Calculated properties

crystal & symmetry & system & expt. & functional & remark & average volume per atom [Å^3/atom] \\
\hline
carbon diselenide (CSe2) & Pnma & - & - & HSE06+D3 & - & 33.3 \\
Ga7P2As4Sb & R3m & - & - & DFT (LDA) & - & 22.5 \\
Ba2SrRuO6 (barium strontium ruthenium oxide) & R-3 & - & - & HISS & not the ground state & 15.2 \\
Co2Ir2Rh & P4/m & 1 + 1 superlattice & - & DFT (PBEsol) & - & 12.5 \\
ZrCuGa & P-6m2 & - & - & DFT (r2SCAN) & - & 16.5 \\
FrCuF3 & P4/mbm & - & - & DFT (r2SCAN) & - & 17.5 \\
KSmTe2 & R-3m & - & - & r2SCAN+rVV10 & - & 36.0 \\
MgHf2N3 (magnesium hafnium nitride) & Pnma & - & - & DFT (r2SCAN) & - & 11.2 \\
intermetallic LaNi4Zn & Cmmm & - & - & DFT (PBEsol) & - & 14.2 \\
silver aluminum sulfide (AgAlS2) & R3m & - & AgAlS2 (P3m1): volume 18.14 Å³/atom (diffraction) & DFT (r2SCAN) & - & 18.4 \\
intermetallic MnIr2Ga8 & C2/m & - & - & DFT (r2SCAN) & - & 17.8 \\
KCuHfTeSe2 & P21/m & - & - & r2SCAN+rVV10 & - & 25.7 \\
Ba2BiNbO6 (barium bismuth niobium oxide) & C2/m & - & - & DFT (r2SCAN) & - & 15.8 \\
vacancy-ordered double perovskite cesium tin(IV) iodide & - & - & volume 43.67 Å³/atom (293 K, diffraction) & rVV10 & - & 44.0 \\
SnZr3S4Se4 & P3m1 & - & - & GFN1-xTB (tight binding) & doubtful: it relaxed to a cell whose proportions differ from the given one's by over 8% & 21.7 \\
brookite titanium dioxide & Pbca & - & volume 10.72 Å³/atom (diffraction) & PET-OMAD-S (machine-learned potential) & - & 10.6 \\
Y4AuPSe2 & P2/m & - & - & DFT (r2SCAN) & - & 24.3 \\
intermetallic NbPtCu4 & F-43m & under biaxial strain of +1.6% in the (110) plane & - & MACE-MPA-0 (machine-learned potential) & - & 13.3 \\
ZnCd3As4P4 & P1 & - & - & hybrid DFT (HSE06) & - & 22.9 \\
CsPCl6 & R-3m & - & - & r2SCAN+rVV10 & - & 27.9 \\
Ca3HgF8 (calcium mercury fluoride) & Pm-3m & - & - & DFT (r2SCAN) & - & 13.7 \\
Cs2MgPbSe4 (cesium magnesium lead selenide) & I-42m & - & - & PBEsol+D3 & - & 31.4 \\
YTiBO5 & P-1 & spin-unpolarized & - & DFT (r2SCAN) & - & 10.3 \\
YBiCo2Se5 & P1 & - & - & r2SCAN+rVV10 & - & 23.9 \\
intermetallic GdPt5Al2 & I4/mmm & - & - & PET-OMat-S (machine-learned potential) & - & 16.3 \\
ordered InP0.5Sb0.5 & P21/m & - & - & PET-OMAD-S (machine-learned potential) & - & 23.7 \\
intermetallic TaNbRu2Cu4 & Pmm2 & -1% uniaxial deformation along [001] & - & DFT (r2SCAN) & - & 13.6 \\
intermetallic Ni6CuAl5 & Immm & - & - & DFT (r2SCAN) & - & 11.6 \\
intermetallic Ag3Bi & Pmmn & - & - & MACE-MPA-0 (machine-learned potential) & - & 21.5 \\
NiSi2O5 & P1 & - & - & r2SCAN+U & - & 13.9 \\
Ni4AgSe8 (nickel silver selenide) & F-43m & +2.4% uniaxial deformation along [111] & - & DFT (PBEsol) & - & 19.8 \\
Lu3(SeO3)4F & P63 & - & volume 14.94 Å³/atom (273 K, diffraction) & DFT (r2SCAN) & - & 15.0 \\